crystal, space group, system, functional, remark, result, experimental value
NpGe3, P4/mmm, -, PBEsol, -, magnetization M 0.0 μB per atom, -
Ga₃CuPt₄Ca₂, No. 115, -, r2SCAN, -, color coordinate L* 82; CIE a* -2; colour coordinate b* 8; chroma (C*ab) 8, -
Al₄InPt₃Y₂, No. 115, -, r2SCAN, -, DOS at the Fermi level 0.51 per eV per atom, -
C₇H₁₄ClNS₂Sn, No. 2, -, r2SCAN+rVV10 shifted to the HSE06 gap, -, n(0) 1.80; clamped-ion dielectric permittivity ε(∞) 3.23; n(589 nm) 1.84; long-wavelength birefringence 0.176; birefringence at 589 nm 0.201; Abbe number Vd 27, -
ZrTiMo14, Cmmm, -, r2SCAN, -, color coordinate L* 82; CIE a* 0.00; colour coordinate b* 2; chroma (C*ab) 2, -
Ba10(PO4)6S, P-3, holes, r2SCAN+SOC, "The holes are so heavy that they may hop rather than move in bands, which the calculation assumes", Seebeck coefficient at 300 K and a carrier concentration of 1e+18 cm⁻³ 722 uV/K; Seebeck coefficient at 300 K and a carrier concentration of 1e+19 cm⁻³ 523 uV/K; Seebeck coefficient at 300 K and a carrier concentration of 1e+20 cm⁻³ 325 uV/K; Seebeck coefficient at 300 K and a carrier concentration of 1e+21 cm⁻³ 119 uV/K, -
Zn₂Au₂Ba₃P₄, No. 164, -, r2SCAN, -, elastic stiffness constant C11 115 GPa; elastic stiffness constant C12 34.5 GPa; elastic stiffness constant C13 41.9 GPa; elastic stiffness constant C33 105 GPa; elastic stiffness constant C44 35.1 GPa; elastic stiffness constant C14 -2.9 GPa, -
Ga₂PdLa₈, No. 12, -, r2SCAN, -, plasma energy ħω_p 2.07 eV; RMS Fermi velocity 2.64 ×10⁵ m/s; ρ·λ 32.0 ×10⁻¹⁶ Ω m²; lowest plasma frequency ωp 1.72 eV; highest plasma frequency ωp in any direction 2.27 eV; ρλ product along the best axis 27.8 ×10⁻¹⁶ Ω m², -
C₄H₂N₄S₄, No. 15, -, r2SCAN+rVV10, -, calculated band gap 3.4 eV, -
α-AlF3, R-3c, Ge on Al's site, r2SCAN with HSE06 band edges, further charges may be stable, full width at half maximum of the emission band at 300 K for hole capture at charge -1 0.96 eV, -
CuCoCa₂O₄, No. 71, Immm order with 50% unlike pairs, CHGNet 0.3.0 (machine-learned potential), -, cell volume per atom 13 Å^3/atom, -
Fe₃BO₃F₃, No. 176, -, r2SCAN+U, -, electric field gradient (EFG) Vzz at iron nuclei 15.6 ×10²¹ V/m²; asymmetry parameter of the electric field gradient at Fe 0.36; electric field gradient (EFG) Vzz at boron nuclei 2.75 ×10²¹ V/m²; asymmetry parameter of the electric field gradient at B 0.00; magnitude of the B quadrupole coupling constant 2.70 MHz; highest ν_NQR(B) 1.35 MHz, -
RuYLa, No. 14, -, r2SCAN, -, "ε″ (interband, 3 eV) 15; ε″ (interband, 5 eV) 6.8", -
PaRb₂I₂Cl₄, No. 139, -, r2SCAN+rVV10, -, mean atoms-in-molecules (AIM) charge on Rb 0.88 e; mean atoms-in-molecules (AIM) charge on Pa 2.34 e; mean atoms-in-molecules (AIM) charge on I -0.63 e; mean atoms-in-molecules (AIM) charge on Cl -0.71 e, -
SnInMg₂Sr, No. 107, +5.4% shear strain between [110] and [001], HSE06, -, lowest Γ-point phonon frequency excluding acoustic modes (imaginary reported as negative) 72.21 cm^-1, -
ScMgCu₃Se₄, No. 215, -, r2SCAN, signs depend on the cell's orientation, piezoelectric charge coefficient d14 4.0 pC/N, -
Ca2CrN3, P-1, -, r2SCAN, -, ΔHf -1.2 eV per atom, -
ZrRhMnO₅, No. 160, -, r2SCAN+U, -, D_calc 5.26 g/cm³; formation energy ΔEcp relative to the most competing phases 245 meV per atom; DOS at the Fermi level 0.39 per eV per atom, -
Sn₂Ti₂ZnO₇, No. 15, -, r2SCAN+rVV10, -, average QTAIM atomic volume of Zn 10.6 Å^3; average QTAIM atomic volume of Ti 8.4 Å^3; average QTAIM atomic volume of Sn 24.5 Å^3; average QTAIM atomic volume of O 15.9 Å^3, -
Sn₂Ni₉Sb, No. 123, -, r2SCAN, -, "ε″ (interband, 0.5 eV) 24; ε″ (interband, 0.75 eV) 47; ε″ (interband, 1 eV) 82; ε″ (interband, 1.25 eV) 61; ε″ (interband, 1.5 eV) 43; ε″ (interband, 2 eV) 18", -
IrLaGe, No. 198, -, r2SCAN, -, electric field gradient (EFG) Vzz at lanthanum nuclei 4.30 ×10²¹ V/m²; asymmetry parameter of the electric field gradient at La 0.00; magnitude of the La quadrupole coupling constant 21.4 MHz; highest ν_NQR(La) 4.59 MHz; electric field gradient (EFG) Vzz at germanium nuclei 11.3 ×10²¹ V/m²; asymmetry parameter of the electric field gradient at Ge 0.00, -
YMn2B6, Immm, -, r2SCAN, -, D_calc 5.34 g/cm³; formation energy ΔEcp relative to the most competing phases 5 meV per atom; crystal binding energy relative to isolated atoms 5.87 eV per atom; DOS at the Fermi level 0.19 per eV per atom, -
Sc2Pd3Pt, R-3m, -, HSE06, -, density of states within about 0.2 eV of the Fermi energy 0.552 states/eV per atom; Hill shear modulus 55.88 GPa; modulus of elasticity (Hill average) 149.8 GPa; elastic stiffness constant C11 236.1 GPa; elastic stiffness constant C12 121.5 GPa; elastic stiffness constant C13 105.7 GPa, -
Nb₂InO₆, No. 12, -, r2SCAN, -, variation of reflectance R with polarisation at 633 nm 26 points; red-green coordinate a* minus yellow-blue coordinate b* 28.8, -
ZrCaSi₂O₇, No. 5, -, rigid-ion Morse (force field), -, cell volume per atom 13 Å^3/atom, volume = 12.38 Å³/atom (diffraction)
FeLuPoO₆, No. 163, -, r2SCAN+U, -, site-averaged Fe spin moment (incl. induced contributions) 5 μ_B, -
Bi₂O₂S, No. 139, -, r2SCAN, -, mean optical dielectric constant 9.75, -
Sn₂Lu₂O₇, No. 227, -, r2SCAN, -, root-mean-square displacement of Lu along one axis at 298 K 0.078 Å; root-mean-square displacement of Sn along one axis at 298 K 0.052 Å; root-mean-square displacement of O along one axis at 298 K 0.077 Å, -
NpPaCd₂O₈, No. 65, -, r2SCAN, -, DOS effective mass md* of the conduction band 27 m_e; 300 K effective density of conduction-band states NC 3.4e+21 cm⁻³; energy difference between the first and second conduction bands 0.56 eV; effective mass of holes 2.0 m_e; DOS effective mass m*_DOS (holes) 6.1 m_e; NV (300 K) 3.7e+20 cm⁻³, -
Al₈ZnRh₂, No. 12, -, r2SCAN, -, "ε″ (interband, 3 eV) 23; ε″ (interband, 5 eV) 8.5", -
ZnCaGe, No. 129, -, r2SCAN, -, ΔHf -0.6 eV per atom, -
In₃Ag₂PdLa₃, No. 189, -, r2SCAN, -, Re(ε) at 633 nm -0.78; ε″(633 nm) 21, -